DFT results

C14H30O22S2Zn (No. 2) by HSE06 => calculated band gap 3.87 eV
Y3WO9B (No. 173) by r²SCAN => maximum Pockels coefficient r_max 1.70 pm/V, maximum electro-optic figure of merit n³r 14.4 pm/V, maximum electro-optic figure of merit n³r/ε (ε along the field) 0.90 pm/V
Ge, Ni_Ge center by r2SCAN with HSE06 band edges (remark: further charges may be stable) => N_unpaired (q = 0) 0.00, N_unpaired (q = -1) 1, N_unpaired (q = -2) 0.00
TiZn2O4 (No. 95) by HSE06 => calculated smallest valence-to-conduction band separation at the same k-point 4.18 eV [observed: TiZn2O4 (cubic inverse spinel, Fd-3m): optical gap = 3.44 eV (direct Tauc plot, phase assigned within multiphase powder, diffuse reflectance Tauc plot)]
InCu2BS4 (No. 82) by Boltzmann equation in r2SCAN => proportion of κL due to wave-like phonon tunnelling at 300 K (Boltzmann equation, r2SCAN) 3.42 %, κph anisotropy ratio (max/min, 300 K, r2SCAN-BTE) 1.01, worst-direction phonon thermal conductivity kph at 300 K (Boltzmann transport, r2SCAN) 4.32 W m-1 K-1, r2SCAN Boltzmann-equation mean phonon linewidth relative to frequency at 300 K 3.55 %, mean phonon thermal conductivity at 300 K calculated with the r2SCAN functional 4.33 W m-1 K-1
AsPO4 (No. 62) by r2SCAN+rVV10 => mean atomic volume 12.4 A^3/atom [observed: volume = 12.71 Å³/atom (diffraction)]
CsRh5Se8 (C2/m) by r²SCAN => Rh–Se nearest-neighbor distance 2.44 angstrom, Cs–Se nearest-neighbor distance 3.57 angstrom
BaAsS3 (No. 14) by r2SCAN with spin–orbit coupling => band gap Eg including spin-orbit coupling (r2SCAN) 2.57 eV
cubic double perovskite NbGdBa2O6 by r²SCAN (remark: has imaginary modes; without LO-TO splitting) => highest optical phonon frequency at Γ 808 cm⁻¹
a-Hf0.5Ti0.5O1.71N0.19 deposited on Ga2AsSb by r2SCAN with hybrid band edges (remark: a learned potential made the glass; this method failed its lab check) => conduction-band offset ΔEc (barrier for electrons) 1.324 eV, valence-band offset ΔEv (barrier for holes) 2.575 eV
Sb23Te61Se16 glass by r2SCAN+rVV10 (remark: a learned potential made the glass) => mass density (ρ) 5.725 g/cm3, Young's modulus of elasticity 20.131 GPa, CN_avg 2.473, average bond distance 2.824 angstrom, ΔEf 0.008 eV atom⁻¹
Na2AlSi3O9H (No. 2) by r²SCAN => modulus of rigidity 34.6 GPa, Young's modulus of elasticity 85.8 GPa, Poisson ratio 0.24, calculated density 2.53 g/cm3, B 53.5 GPa, universal anisotropic index 0.47 [observed: density = 2.51 g/cm³ (ussingite)]
Au2BaP4 (No. 70) by HISS => calculated direct gap Eg,dir 1.345 eV
SnMoN2 (P63/mmc) by r2SCAN+rVV10 => magnetic moment per atom 0.00 μ_B/atom
SrMnSeO6 (P312) by r2SCAN+U => modulus of rigidity 58.9 GPa, Young's modulus of elasticity 152 GPa, Poisson ratio 0.29, calculated density 4.67 g/cm3, B 112 GPa, universal anisotropic index 1.1
NbLaBaO5 (No. 14) by r²SCAN => calculated density 6.09 g/cm3, E_compound − E_competing phases 92 meV per atom, E_coh 6.60 eV atom⁻¹
GaTi2P (No. 63) by r2SCAN+SOC => calculated band gap 0.00 eV
W2O2(PO4)(P2O7) (P-1) by r2SCAN+U => electron m* (∥ a) 2.3 m₀, electron effective mass at 5° from the c axis 25 m₀
ZnNi2Mg (No. 123) by r²SCAN => Mg–Ni nearest-neighbor distance 2.54 angstrom, Ni–Zn nearest-neighbor distance 2.54 angstrom
Ce2CaPN5 (No. 140) by r²SCAN => energy offset between the first and second valence bands 0.21 eV
Eu2RhTiO6 (C2/m) by r²SCAN => mean atomic volume 11.8 A^3/atom
Pt4Fe3W2 (No. 12) by r2SCAN with spin–orbit coupling => magnetic anisotropy constant K 1.81 MJ/m³, MCA energy 0.48 meV per magnetic atom, anisotropy field 7.2 T, hardness parameter κ 2.38, theoretical maximum energy product 80 kJ/m³, spin magnetization 0.63 T
BiAgF4 (No. 141), ε_biax = +0.8% in the (001) plane by HSE06 => length of lattice vector a 5.814 angstrom, lattice constant c 11.10 angstrom, calculated density 6.953 g/cm3, nearest-neighbor distance averaged over all atoms 2.418 angstrom, d_min(F–first shell) 2.386 angstrom, distance from fluorine to the furthest atom in its first coordination sphere 2.907 angstrom
Co2NiRhAl4 (R-3m) by r²SCAN => mean atomic volume 12.2 A^3/atom
GaSr2GeP (No. 11) by r2SCAN+rVV10 => bulk-to-shear modulus ratio 1.70, longitudinal sound velocity vL 4.17 km s⁻¹, transverse sound velocity 2.39 km s⁻¹, average acoustic velocity 2.66 km s⁻¹, T_Debye 260 K, κL,min 0.54 W m-1 K-1
Ag3Sc2 (No. 139), (110) slab, 4.9 Å slab by LDA => work function φ 4.06 eV
GaP, (O_P + Cd_Ga) complex by HSE06 => metastable (0/-1) level relative to the valence band maximum 1.89 eV, metastable (0/-1) level's depth below the conduction band minimum 0.35 eV, metastable (-1/-2) level relative to the valence band maximum 1.88 eV, metastable (-1/-2) level's depth below the conduction band minimum 0.36 eV
C7H6CuMo2N4O7 (No. 2) by r2SCAN+rVV10 => Nv at 300 K 1.6e+21 cm^-3, ΔE to next VB (same spin) 0.26 eV
Ba2SiTe4 (No. 62) by r2SCAN+rVV10 => Ba 5p electron count per atom (filled states) 6.0, Ba 5p-band center vs. VBM (occupied states) -13.51 eV, Si 3p electron count per atom (filled states) 2.5, Te 5s electron count per atom (filled states) 1.8, Te 5s-band center vs. VBM (occupied states) -10.51 eV, Te 5p electron count per atom (filled states) 4.9
Sr4Ba2N3I3 (No. 164) by r2SCAN+rVV10 => energy above hull (E_hull) 7 meV per atom, E_coh 3.91 eV atom⁻¹, calculated density 5.17 g/cm3, formation energy per atom including spin-orbit coupling -1.324 eV atom⁻¹
Mn5B6 (No. 65) by r²SCAN => magnetic moment per atom 1.03 μ_B/atom
C8H2Br4S2 (C2/c) by r2SCAN+rVV10 => mean atomic volume 17.3 A^3/atom [observed: volume = 18.15 Å³/atom (293 K, diffraction)]